DFT results

* AgCsB2Br8 (space group P-3): r2SCAN+rVV10 valence-band separation E_v1 − E_v2 0.00 eV
* spinel magnesium chromite: r2SCAN+U (remark: without LO-TO splitting) highest optical phonon frequency at Γ 682 cm^-1; vs expt.: highest zone-centre phonon = 684 cm⁻¹ (single crystal, Raman)
* P42/mnm IrO2(110) on P63/mmc La(0001): r2SCAN+rVV10 work of separation per unit area 5.38 J/m^2, minimum distance across the interface d_min 2.29 Å, Φ(IrO2) − Φ(La) 2.78 eV
* Zr2Rh2Au (space group P4/mbm), (100) surface, 7.3 Å film: r2SCAN (remark: doubtful: the cells may differ in a second way, such as a distortion that only some of them made, so their differences needn't come from the stated change) surface energy γ 1.92 J/m^2
* LaPdPb (space group P-62m): r2SCAN La-site V_zz -1.43 ×10²¹ V/m², lanthanum electric field gradient (EFG) asymmetry parameter 0.62, magnitude of e²qQ/h at the La site 7.11 MHz, max. NQR freq. (La) 1.46 MHz, Pb-site V_zz 23.7 ×10²¹ V/m², lead electric field gradient (EFG) asymmetry parameter 0.07
* Te-Sb-Ge glass (28 at.% Sb and 8 at.% Ge, balance Te): r2SCAN with HSE06's shift (remark: a learned potential made the glass; this method failed a lab check: Tauc gap, between like materials) theoretical optical band gap E_g from the Tauc plot 0.677 eV
* CaScCu2Al2 (space group P-3m1): LDA cell volume per atom 18.1 A^3/atom
* LaVP2O8 (space group C2), (101) facet, 4 O termination above P: r2SCAN+U mean in-plane tensile surface stress 2.5 N/m
* Co4ZnO8 (space group C2/m): r2SCAN+U convex hull distance ΔE_hull 152 meV/atom, ρ_calc 5.39 g/cc
* FeYbGe (space group C2/m): r2SCAN average Bader volume of Yb 17.2 Å³, average Bader volume of Fe 18.3 Å³, average Bader volume of Ge 23.0 Å³
* Mg2NaCsP2 (space group P4mm): PBEsol cell volume per atom 26.3 A^3/atom
* yttrium oxybromide (YOBr) (space group R-3m): HSE06+D3 theoretical bandgap energy 4.94 eV
* Hf4Ir7Si6 (space group Im-3m): r2SCAN reflectance at 450 nm 50 %, reflectance at 550 nm 49 %, reflectance at 633 nm 46 %, reflectance at 650 nm 46 %
* RhPt (space group I41/amd): PBEsol lowest zone-centre optic mode frequency (negative when imaginary) 130.1 cm^-1
* NiLa3C4 (space group C2/m): r2SCAN formation enthalpy -0.31 eV/atom
* Pt3Mn2Ti (space group Cmmm): r2SCAN + spin-orbit coupling magnetic anisotropy energy density 6.91 MJ/m³, E_MCA 1.9 meV per magnetic atom, spin contribution to the magnetization 0.17 T
* V3NaO6 (space group P-1): r2SCAN+U formation enthalpy -2.43 eV/atom
* Zn2Hg2S3Te (space group R3m), +1% biaxial (11-20) strain at constant perpendicular cell length: PET-MAD-S 1.6 (machine-learned potential) strain-induced change in total energy 2.086 meV/atom, mean in-plane normal stress in the tension-positive convention 1.314 GPa
* orthorhombic PbCl2 (001) covered by cubic Si (111): r2SCAN+rVV10 minimum distance across the interface d_min 2.16 Å
* InAs0.125P0.875/In0.4375Al0.5625As interface on a (001) InP substrate: HSE06 + spin-orbit coupling ΔE_c (In0.4375Al0.5625As relative to InAs0.125P0.875) 0.366 eV, ΔE_v (InAs0.125P0.875 relative to In0.4375Al0.5625As) -0.073 eV, theoretical E_g(InAs0.125P0.875) 1.234 eV, theoretical E_g(In0.4375Al0.5625As) 1.528 eV
* ScLuGe2 (space group Amm2): PBEsol formation enthalpy -0.88 eV/atom
* PH2F3 (space group Cmcm), 0.5 GPa: RS-DDH theoretical bandgap energy 11.63 eV
* Pb15TiO17 (space group Pmm2): HSE06, on the structure from r2SCAN+rVV10 ε_∞ (HSE06) 5.80
* magnesium metasilicate (MgSiO3) (space group P21/c): r2SCAN cell volume per atom 10.4 A^3/atom; vs expt.: MgSiO3 (Pbca): volume = 10.39 Å³/atom (diffraction)
* FeLiK4Si2O8 (space group Pca21): r2SCAN incompressibility 61 GPa
* Te2S3Cl (space group P-1): r2SCAN+rVV10 effective mass of electrons in the layer plane 0.66 m_e, density of states effective mass for electrons 1.9 m_e, 300 K effective density of conduction-band states N_C 6.4e+19 cm^-3, energy separation to the next conduction band 0.38 eV, m_h* 1.2 m_e, in-plane hole effective mass 1.2 m_e
* Sn2BeMgAs4 (space group I-4), Al substitutional on Mg, under the most favorable growth conditions for the defect: r2SCAN+rVV10 with HSE06 band edges formation energy E_f of the defect with charge +1 for a Fermi level at the top of the valence band -0.63 eV, formation energy E_f of the defect with charge 0 for a Fermi level at the top of the valence band 0.63 eV
* arsenopyrite-type FeAsTe, evaluated at temperature T = 600 K: r2SCAN frequency ω at which the normalized cumulative κ_L of 100 nm grains reaches 50% 86 cm^-1, frequency ω at which the normalized cumulative κ_L of 100 nm grains reaches 90% 170 cm^-1
* ScAg2Ga2 (space group R-3m): r2SCAN cell volume per atom 17.7 A^3/atom
* Al2AgLi3Sr2Se8 (space group P2): TASK theoretical bandgap energy 0.25 eV
* Sr3Au6Sn2Si (space group P-3m1): r2SCAN ρ × λ (worst axis) 24.5 ×10⁻¹⁶ Ω m²
* TiKCs2F6 (space group Immm): r2SCAN+U net spin moment 0.10 μB per atom